Crystal & Symmetry & Case & experiment & Method & Remark & Result \\
\hline
Cd$_7$Se$_6$Cl$_2$ & Pm, monoclinic & - & - & r2SCAN+rVV10 & - & volume 29 Å3/atom \\
Cs$_2$IrBr$_6$ & Fm$\bar{3}$m, cubic & - & - & HSE06 & - & theoretical smallest direct band-gap energy E$_g$,dir 1.31 eV \\
TiSiO4 & C2 & +2% biaxial strain in the (010) plane, other dimensions held & - & optB88-vdW & doubtful & hole conductivity effective mass (directional harmonic mean) 2.012 m_e \\
magnesite (MgCO3) & R-3c & +0.8% biaxial strain in the (10-10) plane & MgCO3 (R-3c): thermal conductivity 7.95 W/(m K) (polycrystal, 99% dense, 308 K, measured on a machined disk); unstrained MgCO3 (R-3c): thermal conductivity 7.32 W/(m K) (polycrystal, 99% dense, 308 K, steady state) & PBEsol & - & minimum optical phonon frequency ω$_{min}$ at the Γ point (imaginary modes negative) 206.8 cm⁻¹; Tr(κ$_L$)/3 at 300 K 14.57 W/m-K; lattice thermal conductivity perpendicular to the c axis at 300 K 14.67 W/m-K; κ$_{ph}$ ∥ c at 300 K 14.38 W/m-K; isotropic average of the lattice thermal conductivity tensor at 300 K in the absence of isotopic disorder 14.88 W/m-K \\
NaCl-type TlI & - & - & TlI (Cmcm): cohesive energy 2.1 eV per atom; TlI (phase not stated): density 7.1 g/cm³ (one of two forms listed, form not named) & r2SCAN & - & density 6.27 g/cm^3; energy relative to competing phases -321 meV per atom; E$_{coh}$ 2.43 eV per atom \\
trigonal SbI$_3$ & - & freestanding sheet, N = 2 layers & - & PBE+D3(BJ) & - & cleavage energy 0.2 J/m2 \\
Sn$_3$In & Pm$\bar{3}$m, cubic & - & - & PET-MAD-S 1.6 (machine-learned potential) & - & minimum optical phonon frequency ω$_{min}$ at the Γ point (imaginary modes negative) -53.53 cm⁻¹ \\
MgAu$_3$ & Pmmn, orthorhombic & - & - & r2SCAN & - & K$_0$ 126 GPa \\
Ta$_3$Fe$_2$OsSb$_3$ & I$\bar{4}$m2, tetragonal & temperature: 300 & - & Boltzmann equation in PET-OMat, on a structure that the potential relaxed and DFT didn't & - & directionally averaged lattice contribution to the thermal conductivity at 300 K (MLFF + BTE) 13.01 W/m-K; lattice thermal conductivity along the most conductive direction at 300 K from the Boltzmann transport equation with a machine-learned potential 14.65 W/m-K; κ$_L$ along the lowest-κ direction at 300 K (MLIP, BTE) 9.73 W/m-K; max/min LTC anisotropy at 300 K (MLIP-BTE) 1.51; isotropic average of κ$_l$ at 300 K in the absence of isotopic disorder (MLFF-based Boltzmann transport calculation) 13.09 W/m-K; mean relative phonon linewidth at 300 K (BTE, machine-learning potential) 0.5 % \\
ZrTiS6 & Pm & - & - & vdW-DF-cx & - & theoretical minimum vertical gap of the isolated monolayer minus its band gap 0.00 eV; depth of the highest occupied state below the vacuum level in an isolated layer 5.77 eV; ΔE$_{vac}$ across an isolated layer 0.19 eV; theoretical E$_g$(monolayer) − E$_g$(bulk) 0.05 eV; 2D magnetization M$_{2D}$ of a freestanding layer 0 μB per nm² \\
sphalerite (ZnS) & - & +2% uniaxial deformation along [110], cell otherwise fixed & unstrained ZnS (β, zincblende, F-43m): band gap 3.84 eV & HSE06@PBE & - & theoretical lowest direct bandgap 3.263 eV \\
InScAl$_2$N$_4$ & I$\bar{4}$, tetragonal & - & - & PBEsol & - & minimum optical phonon frequency ω$_{min}$ at the Γ point (imaginary modes negative) 185.1 cm⁻¹; ⟨ε$_∞$⟩ 6.009; Tr(κ$_L$)/3 at 300 K 36.83 W/m-K; lattice thermal conductivity perpendicular to the c axis at 300 K 38.14 W/m-K; κ$_{ph}$ ∥ c at 300 K 34.22 W/m-K; isotropic average of the lattice thermal conductivity tensor at 300 K in the absence of isotopic disorder 36.94 W/m-K \\
LaSi$_2$P$_6$ & Cmc2$_1$, orthorhombic & - & - & r2SCAN+rVV10 & - & magnetic moment per atom 0.0 μB/atom \\
In$_2$TeSe$_2$ & Cc, monoclinic & - & - & r2SCAN+rVV10 & - & formation enthalpy -0.6 eV per atom \\
CaC4O4 & I41/amd & - & - & r2SCAN & - & volume 14 Å3/atom \\
α-HfNI & - & - & - & r2SCAN+D4 & - & volume 24 Å3/atom \\